Simulation summary

crystal & symmetry & system & experimental value & method & remark & result \\
\hline
Ge with 40% Si, doped with 10^20 cm⁻³ Ga, grown at 900 °C & - & - & - & HSE (25% exact exchange in Si, 33% in Ge) defect energies in mass action & - & log₁₀(p/cm⁻³) 20.00; log10 concentration at the solubility limit (at./cm³) 20.40; μ − μ_sat -0.227 eV \\
MnNiSbSe & P3m1, No. 156 & - & - & r²SCAN+rVV10 & - & calculated band-gap energy 0.00 eV \\
AlB2-type NbB2 & P6/mmm & at 8 GPa & - & PET-OMAD-S (machine-learned potential) & - & atomic volume 8.8 Å^3/atom \\
Ca(BF4)F & C2/c, No. 15 & - & - & r²SCAN+rVV10 & - & atomic volume 14.5 Å^3/atom \\
Mg3Zr5Rh2Cd2 & F-43m, No. 216 & - & - & r2SCAN & - & atomic volume 21.2 Å^3/atom \\
(110)-oriented Ra3Ir4Sn4 surface & I-43m, No. 217 & - & - & r²SCAN+rVV10 & - & surface energy σ 0.94 J m⁻² \\
Ta3CP & Cmcm, No. 63 & - & - & r2SCAN & - & density 14.02 g/cm^3; cohesive energy of the solid 7.73 eV per atom; density of states at the Fermi level 0.479 per eV per atom \\
zinc-blende BP & F-43m, No. 216 & - & formation enthalpy = -115 kJ/mol (from β-rhombohedral boron and white phosphorus, at 298 K, by fluorine combustion calorimetry) & r2SCAN & - & formation enthalpy -0.48 eV per atom \\
Sn & Ia-3, No. 206 & - & Sn (grey, Fd-3m): formation enthalpy = -2.09 kJ/mol (298 K, relative to white Sn) & r2SCAN & - & formation enthalpy 0.10 eV per atom \\
A-type Pr2O3 & P-3m1, No. 164 & - & density = 7.07 g/cm³ (hexagonal, printed as relative density) & r2SCAN & - & density 6.88 g/cm^3; energy relative to competing phases -446 meV atom⁻¹ \\
Sr3In & Fm-3m, No. 225 & - & - & r2SCAN & - & magnetic moment per atom 0.00 μ_B/atom \\
Ba2NiPdH5 & I4mm, No. 107 & - & - & r2SCAN & - & magnetic moment per atom 0.03 μ_B/atom \\
LiCaGe2 & Pnma, No. 62 & - & volume = 21.35 Å³/atom (diffraction) & r2SCAN & - & atomic volume 21.0 Å^3/atom \\
SrPtTl2 & Cmcm, No. 63 & - & - & PBE & - & density 10.77 g/cm^3; energy relative to competing phases 7 meV atom⁻¹; cohesive energy of the solid 3.24 eV per atom; density of states at the Fermi level 0.55 per eV per atom \\
LuRu3Be2 & P6/mmm & - & - & r2SCAN & - & site magnetic moment (max.) 0.73 μ_B; spontaneous magnetization 0.00 T; absolute spin polarisation at the Fermi level 0.0 %; lowest energy among non-FM spin configurations, referenced to FM -1.6 meV per magnetic atom \\
Na2Te4O9 & P-1 & - & - & HSE06 & - & calculated band-gap energy 4.26 eV \\
TiSnF8 & P2/c & - & - & r²SCAN+rVV10 & - & density 4.04 g/cm^3; energy relative to competing phases 54 meV atom⁻¹; cohesive energy of the solid 4.65 eV per atom \\
Tl2FePdCl6 & I4/mmm & - & - & r²SCAN+U+rVV10 & - & formation enthalpy -0.98 eV per atom \\
KCa4(BO3)3 & Ama2, No. 40 & - & - & PBEsol & - & formation enthalpy -2.86 eV per atom \\
CdSiP2 & I-42d, No. 122 & - & formation enthalpy = -108.8 kJ/mol & r2SCAN & - & formation enthalpy -0.29 eV per atom \\
In2AlP3 & I-4m2, No. 119 & - & - & GW (G0W0 from PBEsol) & - & calculated band-gap energy 1.99 eV \\
ZnTe doped with arsenic (10^17.5 cm⁻³) and chlorine (10^17 cm⁻³) at a growth temperature of 450 °C and an anion share of 0.3 & - & - & - & VASP (PBEsol with hybrid band edges) & in holes, at the solubility limit & log10 of the doping limit in cm⁻³ 17.63 \\
YGa3 & Pm-3m, No. 221 & - & - & r2SCAN & - & magnetic moment per atom 0.00 μ_B/atom \\
Be2(H2PO2)3(OH) & P1 & - & - & PBE & - & density 1.53 g/cm^3; energy relative to competing phases 35 meV atom⁻¹; cohesive energy of the solid 4.31 eV per atom \\
TlCrCl3 & C2221 & - & - & r²SCAN+U & - & density 4.74 g/cm^3; energy relative to competing phases -5 meV atom⁻¹ \\
Sr3PbSe3S & Pm-3m, No. 221 & - & - & a calculation of effective masses (r²SCAN on HSE06's structure, without spin-orbit coupling) & - & absolute VBM offset between spin channels 0.00 eV; r2SCAN mean effective mass m* of the heavier carrier type 0.20 m_e \\
CdPdF6 & R-3, No. 148 & - & - & HSE06 & - & calculated band-gap energy 4.08 eV \\
Pt3PdSi4 & Pm, No. 6 & substitutional Ni on the Pt site (site 3 of 3), (010) biaxial strain ε_∥ = +1% (ordered-cell indexing), 16.7% Ni & - & PBEsol & - & mean density of states in a window of roughly ±0.4 eV centred on E_F 0.273 states/eV per atom \\
ordered VTa0.5Nb0.5C2 & P4/mmm, No. 123 & - & - & r2SCAN & - & softest optical mode frequency at q = 0 (negative if unstable) 126.9 cm⁻¹ \\
LiAg2Ge & Fm-3m & - & - & PBE & - & density 7.37 g/cm^3; energy relative to competing phases 1 meV atom⁻¹; cohesive energy of the solid 2.76 eV per atom; density of states at the Fermi level 0.26 per eV per atom \\
tetragonal PbTiO3 & P4mm & - & - & GW (G0W0 from PBE) & - & calculated smallest direct gap 4.434 eV \\
HfTi2Os3 & P-3m1, No. 164 & - & - & r2SCAN & - & calculated band-gap energy 0.00 eV \\